compound & space group & case & measured & method & remark & result \\
\hline
Ba2NBr & R-3m & - & - & DFT-PBEsol & - & lowest optical phonon at the zone centre (negative if imaginary) 60.48 cm⁻¹ \\
scandium indium nitride (ScInN2) & P-4m2 & -1% biaxial strain in the (001) plane & - & rSCAN & - & calculated smallest direct gap 2.292 eV \\
BaRh4Ge2Sb & P4/mmm & - & - & DFT-r2SCAN & - & density 8.58 g/cm³; cohesive energy 4.91 eV/atom; states at Fermi level 0.39 per eV per atom \\
VSbO4 & P21/m & - & - & the Bethe-Salpeter equation (on r2SCAN's bands) & - & binding energy of the lowest singlet exciton by the Bethe-Salpeter equation 0.645 eV; height of the first bright exciton above the lowest singlet 0.000 meV; total oscillator strength of the first bright exciton 0.62 per nm³; best-polarised oscillator strength of the first bright exciton 1.9 per nm³; height of the lowest singlet exciton above the lowest triplet 139.0 meV \\
Y4C2SeI2 & P-3m1 & - & - & r2SCAN+rVV10 & - & electron effective mass 0.41 m_e \\
zirconium titanium nitride (ZrTiN2) & P4/mmm & 1 + 1 superlattice & - & DFT-PBEsol & - & resistivity times mean free path, ρλ (along c) 6.296 10⁻¹⁶ Ω m² \\
ThSn intermetallic & Fm-3m & - & - & linear response in PBEsol & - & electron-phonon coupling λ 0.10 \\
silver zinc indium selenide (AgZnInSe3) & Cm & - & - & r2SCAN+rVV10 & - & mean mass of the heavier carrier 0.66 mₑ \\
B19 AuCd & Pmma & - & - & PET-OMAD-S (machine-learned potential) & - & elastic Debye temperature 166.9 K \\
LaPtAu intermetallic & Pnma & - & - & DFT-r2SCAN & - & magnetic moment 0.0 μB/atom \\
titanium tin oxide (Ti2SnO6) & C2 & - & - & DFT-PBEsol & doubtful & hole mass (harmonic mean over directions) 4.683 m_e \\
rubidium scandium indium oxide (Rb2ScInO4) & P2/m & - & - & DFT-r2SCAN & - & volume 15 Å³/atom \\
L21 TiCu2Al & - & at 8 GPa & TiCu2Al (Fm-3m) at ambient pressure: volume = 13.66 Å³/atom (diffraction) & DFT-PBEsol & - & volume 13 Å³/atom \\
cristobalite-type BAsO4 & - & at 6 GPa & - & DFT-PBEsol & - & shear modulus (Hill average) 42.71 GPa; Young's modulus (Hill average) 107.4 GPa; elastic constant C11 132.3 GPa; elastic constant C12 6.21 GPa; elastic constant C13 73.67 GPa \\
Li3YBi2 & Pmn21 & - & - & r2SCAN+rVV10 & - & formation energy -0.8 eV/atom \\
lanthanum lithium silicide (LaLiSi3) & I4mm & - & - & DFT-r2SCAN & - & volume 19 Å³/atom \\
BaInBi2 intermetallic & Imm2 & - & - & DFT-PBE & - & density 7.69 g/cm³; energy above competing phases 35 meV/atom; cohesive energy 2.78 eV/atom; states at Fermi level 0.44 per eV per atom \\
strontiofluorite (SrF2) & - & - & highest zone-centre phonon = 383 cm⁻¹ (fluorite, 300 K) & DFT-PBEsol & without LO-TO splitting & highest zone-center phonon 284 cm-1 \\
AlB2-type TiB2 & P6/mmm & - & - & DFT-PBEsol & - & density of states within about 0.2 eV of the Fermi level 0.126 states/eV per atom; resistivity times mean free path, ρλ (mean over directions) 23.45 10⁻¹⁶ Ω m²; resistivity times mean free path, ρλ (in the basal plane) 21.43 10⁻¹⁶ Ω m² \\
GdPtAl intermetallic & Pnma & - & - & DFT-r2SCAN & - & density 10.51 g/cm³; energy above competing phases -68 meV/atom; cohesive energy 5.61 eV/atom; states at Fermi level 0.46 per eV per atom \\
wurtzite SiC & - & at 1.5 GPa & - & DFT-PBE & - & lowest optical phonon at the zone centre (negative if imaginary) 257.0 cm⁻¹ \\
Zn2NCl & P3m1 & +2% biaxial strain in the (0001) plane & unstrained Zn2NCl (Pna21): band gap = 3.21 eV & DFT-HSE06 & - & calculated smallest direct gap 1.161 eV \\
cobalt nickel silicide (CoNiSi4) & P4/mmm & -1.5% biaxial strain in the (001) plane & - & DFT-PBEsol & - & density of states within about 0.2 eV of the Fermi level 0.186 states/eV per atom; energy relative to the unstrained cell 3.988 meV/atom; mean in-plane stress, positive in tension -3.416 GPa \\
sodium chloride (NaCl) & - & - & volume = 21.99 Å³/atom (293 K, diffraction) & DFT-PBEsol & - & volume 22 Å³/atom \\
lithium bismuth telluride (LiBiTe2) & R-3m & temperature: 300, carriers: holes, doping: 19 & - & DFT-r2SCAN & - & holes' deformation potential 1.7 eV; electronic permittivity, as AMSET was given it 14.4 \\
B2 CoAl & Pm-3m & -1.5% biaxial strain in the (001) plane, other dimensions held & - & DFT-r2SCAN & - & density of states within about 0.2 eV of the Fermi level 0.332 states/eV per atom; mean Fermi velocity 3.027 10⁵ m/s; Drude plasma energy (mean over directions) 3.883 eV; Drude plasma energy (in the basal plane) 3.842 eV; Drude plasma energy (along c) 3.962 eV; resistivity times mean free path, ρλ (mean over directions) 19.29 10⁻¹⁶ Ω m² \\
L12 PdAu3 & Pm-3m & - & - & DFT-r2SCAN & - & magnetic moment 0.0 μB/atom \\
LiBeSb & Pnma & - & LiBeSb (P63mc): volume = 16.78 Å³/atom (diffraction) & r2SCAN+rVV10 & - & volume 18 Å³/atom \\
lanthanum silver fluoride (LaAg3F12) & R-3 & - & - & DFT-r2SCAN & - & density 5.00 g/cm³; energy above competing phases 82 meV/atom \\
BaLaF5 & Cm & - & - & DFT-r2SCAN & - & density 5.62 g/cm³; cohesive energy 5.84 eV/atom \\
radium barium fluoride (RaBaF4) & R-3m & - & - & DFT-r2SCAN & - & formation energy -4.1 eV/atom \\
rock-salt CaTe & Fm-3m & -3% biaxial strain in the (111) plane & - & DFT-HSE06 & - & calculated smallest direct gap 3.241 eV \\